First-principles data

We ran DFT (r2SCAN) on ScPo (R-3m) and found that its V/N is 28.0 Å³/atom. When ScPo (P63/mmc) is measured, the volume is 26.50 Å³/atom (diffraction). We ran DFT (r2SCAN) on Ga4InMg5 (P4/mmm) and found that its nearest-neighbour bond length d(Mg–Ga) is 2.88 angstrom and its nearest-neighbour bond length d(Mg–In) is 3.15 angstrom.